C6H9CdCl2N3S (P-1) by r²SCAN+rVV10 → N–H nearest-neighbor distance 1.02 Å, C–H nearest-neighbor distance 1.08 Å, C–N nearest-neighbor distance 1.31 Å, distance between nearest nitrogen atoms 1.37 Å, C–S nearest-neighbor distance 1.70 Å, H–Cl nearest-neighbor distance 2.28 Å
MnFeO4B (Pnma) by r²SCAN+U → ΔH_f -2.17 eV/atom
Sr6Si2NF (Fm-3m), n-type conduction by HSE06 + spin-orbit coupling → Seebeck coefficient (1e+18 cm⁻³ doping, 900 K) 8 μV K⁻¹, Seebeck coefficient (1e+19 cm⁻³ doping, 900 K) -233 μV K⁻¹, Seebeck coefficient (1e+20 cm⁻³ doping, 900 K) -146 μV K⁻¹
Hg2K3Cl2F5 (I4/mmm) by r2SCAN meta-GGA → mean Bader effective charge Q_B of K 0.90 e, mean Bader effective charge Q_B of Hg 1.21 e, mean Bader effective charge Q_B of Cl -0.66 e, mean Bader effective charge Q_B of F -0.76 e
SnCo2Mn (P4/mmm) by HSE06 hybrid DFT (remark: doubtful) → V/N 14.5 Å3/atom; vs experiment: SnCo2Mn (Fm-3m): volume 13.57 Å³/atom (diffraction)
orthorhombic Cu8SiSe6, Al substitutional on Si (AlSi) by r²SCAN with HSE06 band edges (remark: By its imaginary polar vibration the perfect crystal would distort at 0 K, and these numbers are for the undistorted form) → trap level E_t − E_v (0/−1) 0.03 eV, trap depth E_c − E_t (0/−1) 1.26 eV
Ti3In5 (P21/m) by r2SCAN meta-GGA → net magnetic moment μ 0.00 μB/atom
ZnHgTe2 (Cm) by r²SCAN and r²SCAN+rVV10 → high-frequency dielectric constant 10.4, ionic part of the relative permittivity 5.20, refraction index 3.23, refractive index anisotropy (Δn) 0.050, sub-gap reflectivity R 0.278, electronic polarizability 22.6 Å³ per formula unit